Calculated properties

[r2SCAN with the coupling to phonons] BaPtSi3 in I4mm, #107: γ (r2SCAN) = 6.00 mJ/(mol K²) [lab value: Sommerfeld coefficient = 5.7 mJ/(mol K²) (BaNiSn3 type, heat capacity)]
[r2SCAN with the coupling to phonons] LaAl2Ge2 in P-3m1, #164: γ (r2SCAN) = 5.71 mJ/(mol K²) [lab value: Sommerfeld coefficient = 5 mJ/(mol K²) (below about 8 K, from the heat capacity)]
[r2SCAN with the coupling to phonons] SrPt3P in P4mm, #99: γ (r2SCAN) = 16.76 mJ/(mol K²) [lab value: SrPt3P (P4/nmm): Sommerfeld coefficient = 12.7 mJ/(mol K²) (polycrystal, specific heat)]
[r2SCAN with the coupling to phonons] A15 Nb3Sn in Pm-3n: γ (r2SCAN) = 82.76 mJ/(mol K²) [lab value: Sommerfeld coefficient = 54 mJ/(mol K²) (0 K, sintered powder, in 52 kG field)]
[r2SCAN, with the coupling to phonons] fcc Pb, mu star: 0.09: γ (r2SCAN) = 3.06 mJ/(mol K²) [lab value: Sommerfeld coefficient = 2.98 mJ/(mol K²)]